compound & symmetry & theory & result & observed \\
\hline
Sc2Zn5Al & Amm2 & r²SCAN & E$_{hull}$ 37 meV atom⁻¹; energy of cohesion 2.72 eV/atom; DOS at E$_F$ 0.43 per eV per atom; band value of the electronic specific heat coefficient 8.08 mJ/(mol K²); crystallographic density D$_x$ 5.66 g/cc & - \\
orthorhombic Zn$_2$La$_5$ & Ibam & r²SCAN & E$_{hull}$ 54 meV atom⁻¹; energy of cohesion 3.38 eV/atom; DOS at E$_F$ 1.04 per eV per atom; band value of the electronic specific heat coefficient 17.08 mJ/(mol K²); crystallographic density D$_x$ 6.46 g/cc & - \\
Ba2CaMg9 & R-3m & r²SCAN & E$_{hull}$ 57 meV atom⁻¹; energy of cohesion 1.84 eV/atom; DOS at E$_F$ 0.73 per eV per atom; band value of the electronic specific heat coefficient 20.6 mJ/(mol K²); crystallographic density D$_x$ 2.43 g/cc & - \\
SrAuSn & P-6m2 & r²SCAN & E$_{hull}$ 21 meV atom⁻¹; energy of cohesion 3.62 eV/atom; DOS at E$_F$ 0.30 per eV per atom; band value of the electronic specific heat coefficient 2.16 mJ/(mol K²); crystallographic density D$_x$ 8.19 g/cc; spin-orbit-corrected formation energy per atom -0.801 eV/atom & - \\
tetragonal Al$_2$Ag$_2$La & P4/nmm & r²SCAN & E$_{hull}$ 25 meV atom⁻¹; energy of cohesion 3.75 eV/atom; DOS at E$_F$ 0.61 per eV per atom; band value of the electronic specific heat coefficient 7.15 mJ/(mol K²); crystallographic density D$_x$ 6.36 g/cc & - \\
tetragonal Ag$_6$Cu & I4/mmm & r²SCAN & E$_{hull}$ 35 meV atom⁻¹; energy of cohesion 2.98 eV/atom; DOS at E$_F$ 0.27 per eV per atom; band value of the electronic specific heat coefficient 4.41 mJ/(mol K²); crystallographic density D$_x$ 10.25 g/cc & - \\
tetragonal AgTiZr$_2$O & P4/mmm & r²SCAN & E$_{hull}$ 103 meV atom⁻¹; energy of cohesion 5.50 eV/atom; DOS at E$_F$ 0.60 per eV per atom; band value of the electronic specific heat coefficient 7.10 mJ/(mol K²); crystallographic density D$_x$ 7.14 g/cc & - \\
Sc6GaS4 & Cmcm & r²SCAN & E$_{hull}$ 0.0 meV atom⁻¹; energy of cohesion 5.23 eV/atom; DOS at E$_F$ 0.53 per eV per atom; band value of the electronic specific heat coefficient 13.6 mJ/(mol K²); crystallographic density D$_x$ 3.75 g/cc & - \\
cubic GaPdCoMn & F$\bar{4}$3m & r²SCAN & E$_{hull}$ 16 meV atom⁻¹; energy of cohesion 4.13 eV/atom; DOS at E$_F$ 0.26 per eV per atom; band value of the electronic specific heat coefficient 2.48 mJ/(mol K²); crystallographic density D$_x$ 9.08 g/cc & - \\
ZrPtZn11 & C2/m & r²SCAN & E$_{hull}$ 23 meV atom⁻¹; energy of cohesion 2.37 eV/atom; DOS at E$_F$ 0.28 per eV per atom; band value of the electronic specific heat coefficient 8.5 mJ/(mol K²); crystallographic density D$_x$ 8.70 g/cc; spin-orbit-corrected formation energy per atom -0.249 eV/atom & - \\
monoclinic RhTa$_2$Se$_6$ & C2/m & r²SCAN+rVV10 & E$_{hull}$ 80 meV atom⁻¹; energy of cohesion 5.06 eV/atom; DOS at E$_F$ 0.27 per eV per atom; band value of the electronic specific heat coefficient 5.67 mJ/(mol K²); crystallographic density D$_x$ 7.90 g/cc; spin-orbit-corrected formation energy per atom -0.756 eV/atom & - \\
orthorhombic Ni$_4$HfSc$_2$Ge$_2$Si$_2$ & Immm & r²SCAN & E$_{hull}$ 12 meV atom⁻¹; energy of cohesion 5.38 eV/atom; DOS at E$_F$ 0.54 per eV per atom; band value of the electronic specific heat coefficient 14.0 mJ/(mol K²); crystallographic density D$_x$ 7.43 g/cc; spin-orbit-corrected formation energy per atom -0.825 eV/atom & - \\
tetragonal Al$_5$AuCo$_4$ & P4/mmm & r²SCAN & E$_{hull}$ 36 meV atom⁻¹; energy of cohesion 4.50 eV/atom; DOS at E$_F$ 0.24 per eV per atom; band value of the electronic specific heat coefficient 5.6 mJ/(mol K²); crystallographic density D$_x$ 7.64 g/cc; spin-orbit-corrected formation energy per atom -0.480 eV/atom & - \\
CaMgIn6 & P-6m2 & r²SCAN & E$_{hull}$ 62 meV atom⁻¹; energy of cohesion 2.48 eV/atom; DOS at E$_F$ 0.45 per eV per atom; band value of the electronic specific heat coefficient 8.56 mJ/(mol K²); crystallographic density D$_x$ 6.20 g/cc & - \\
hexagonal Bi$_3$Sn$_3$Sc$_{10}$ & P$\bar{6}$2m & r²SCAN & E$_{hull}$ 6 meV atom⁻¹; energy of cohesion 4.28 eV/atom; DOS at E$_F$ 0.59 per eV per atom; band value of the electronic specific heat coefficient 22.2 mJ/(mol K²); crystallographic density D$_x$ 6.23 g/cc; spin-orbit-corrected formation energy per atom -0.709 eV/atom & - \\
tetragonal Ga$_4$Zn$_3$NiLa$_2$ & P$\bar{4}$m2 & r²SCAN & E$_{hull}$ 45 meV atom⁻¹; energy of cohesion 3.38 eV/atom; DOS at E$_F$ 0.43 per eV per atom; band value of the electronic specific heat coefficient 10.2 mJ/(mol K²); crystallographic density D$_x$ 7.10 g/cc & - \\
hexagonal Zn$_3$Ag$_4$ & P6/mmm & r²SCAN & E$_{hull}$ 52 meV atom⁻¹; energy of cohesion 2.26 eV/atom; DOS at E$_F$ 0.36 per eV per atom; band value of the electronic specific heat coefficient 5.88 mJ/(mol K²); crystallographic density D$_x$ 9.26 g/cc & - \\
ZrRh5Si & P4/mmm & r²SCAN & E$_{hull}$ 62 meV atom⁻¹; energy of cohesion 6.05 eV/atom; DOS at E$_F$ 0.64 per eV per atom; band value of the electronic specific heat coefficient 10.57 mJ/(mol K²); crystallographic density D$_x$ 10.08 g/cc & - \\
orthorhombic In$_3$Cu & Pnma & r²SCAN & E$_{hull}$ 79 meV atom⁻¹; energy of cohesion 2.75 eV/atom; DOS at E$_F$ 0.36 per eV per atom; band value of the electronic specific heat coefficient 3.36 mJ/(mol K²); crystallographic density D$_x$ 7.82 g/cc & - \\
cubic Y$_8$S$_7$ & Fm$\bar{3}$m & r²SCAN & E$_{hull}$ 2 meV atom⁻¹; energy of cohesion 5.69 eV/atom; DOS at E$_F$ 0.54 per eV per atom; band value of the electronic specific heat coefficient 19.1 mJ/(mol K²); crystallographic density D$_x$ 4.66 g/cc & - \\
Y6MnAl2 & P-62m, no. 189 & r²SCAN & E$_{hull}$ 38 meV atom⁻¹; energy of cohesion 4.11 eV/atom; DOS at E$_F$ 0.59 per eV per atom; band value of the electronic specific heat coefficient 12.51 mJ/(mol K²); crystallographic density D$_x$ 4.29 g/cc & - \\
monoclinic Pt$_8$Pd$_2$Sb & C2/m & r²SCAN & E$_{hull}$ 57 meV atom⁻¹; energy of cohesion 5.19 eV/atom; DOS at E$_F$ 1.18 per eV per atom; band value of the electronic specific heat coefficient 30.6 mJ/(mol K²); crystallographic density D$_x$ 18.3 g/cc; spin-orbit-corrected formation energy per atom -0.067 eV/atom & - \\
CeRhGe3 & I4mm & r²SCAN & E$_{hull}$ 0.0 meV atom⁻¹; energy of cohesion 4.97 eV/atom; DOS at E$_F$ 0.33 per eV per atom; band value of the electronic specific heat coefficient 3.85 mJ/(mol K²); crystallographic density D$_x$ 7.85 g/cc & Sommerfeld coefficient = 40 mJ/(mol K²) \\
tetragonal Zn$_2$Cu$_5$Ge & I4/mmm & r²SCAN & E$_{hull}$ 38 meV atom⁻¹; energy of cohesion 3.32 eV/atom; DOS at E$_F$ 0.24 per eV per atom; band value of the electronic specific heat coefficient 4.56 mJ/(mol K²); crystallographic density D$_x$ 8.72 g/cc & - \\
tetragonal Sc$_2$YSb$_3$ & I4/mmm & r²SCAN+rVV10 & E$_{hull}$ 26 meV atom⁻¹; energy of cohesion 4.72 eV/atom; DOS at E$_F$ 0.14 per eV per atom; band value of the electronic specific heat coefficient 1.92 mJ/(mol K²); crystallographic density D$_x$ 5.64 g/cc; spin-orbit-corrected formation energy per atom -1.198 eV/atom & - \\
hexagonal SnMgSc & P6$_3$/mmc & r²SCAN & E$_{hull}$ 60 meV atom⁻¹; energy of cohesion 3.47 eV/atom; DOS at E$_F$ 0.42 per eV per atom; band value of the electronic specific heat coefficient 2.94 mJ/(mol K²); crystallographic density D$_x$ 4.74 g/cc; spin-orbit-corrected formation energy per atom -0.471 eV/atom & - \\
rhombohedral Co$_{15}$V$_2$Y$_2$ & R$\bar{3}$m & r²SCAN & E$_{hull}$ 21 meV atom⁻¹; energy of cohesion 4.73 eV/atom; DOS at E$_F$ 0.69 per eV per atom; band value of the electronic specific heat coefficient 31.0 mJ/(mol K²); crystallographic density D$_x$ 7.98 g/cc & - \\
hexagonal Al$_2$Pd$_3$Eu & P6/mmm & r²SCAN & E$_{hull}$ 0.0 meV atom⁻¹; energy of cohesion 4.49 eV/atom; DOS at E$_F$ 0.43 per eV per atom; band value of the electronic specific heat coefficient 6.12 mJ/(mol K²); crystallographic density D$_x$ 8.04 g/cc & - \\
orthorhombic Sn$_2$InV$_2$ & Cmce & r²SCAN & E$_{hull}$ 66 meV atom⁻¹; energy of cohesion 3.70 eV/atom; DOS at E$_F$ 0.41 per eV per atom; band value of the electronic specific heat coefficient 4.85 mJ/(mol K²); crystallographic density D$_x$ 7.58 g/cc; spin-orbit-corrected formation energy per atom -0.045 eV/atom & - \\
Tb5Ga3 & I4/mcm & r²SCAN & E$_{hull}$ 13 meV atom⁻¹; DOS at E$_F$ 0.73 per eV per atom; band value of the electronic specific heat coefficient 13.76 mJ/(mol K²); crystallographic density D$_x$ 8.07 g/cc; total magnetic moment without the 4f contribution 0.80 μB per formula unit & - \\
cubic GaCu$_2$Mg$_3$ & Fd$\bar{3}$m & r²SCAN & E$_{hull}$ 0.0 meV atom⁻¹; energy of cohesion 2.82 eV/atom; DOS at E$_F$ 0.22 per eV per atom; band value of the electronic specific heat coefficient 3.18 mJ/(mol K²); crystallographic density D$_x$ 4.54 g/cc & - \\
orthorhombic IrRuO$_4$ & Cmmm & r²SCAN & E$_{hull}$ 0.0 meV atom⁻¹; energy of cohesion 5.21 eV/atom; DOS at E$_F$ 0.35 per eV per atom; band value of the electronic specific heat coefficient 4.86 mJ/(mol K²); crystallographic density D$_x$ 9.39 g/cc; spin-orbit-corrected formation energy per atom -1.098 eV/atom & - \\